[GGA-PBE] Bi4Si3O12 in I-43d: εs = 16 [experimental value: static permittivity = 13.7 (single crystal, dielectric measurement versus frequency)]
[r2SCAN and r2SCAN+rVV10] PbVO3Cl in Pnma: εs = 25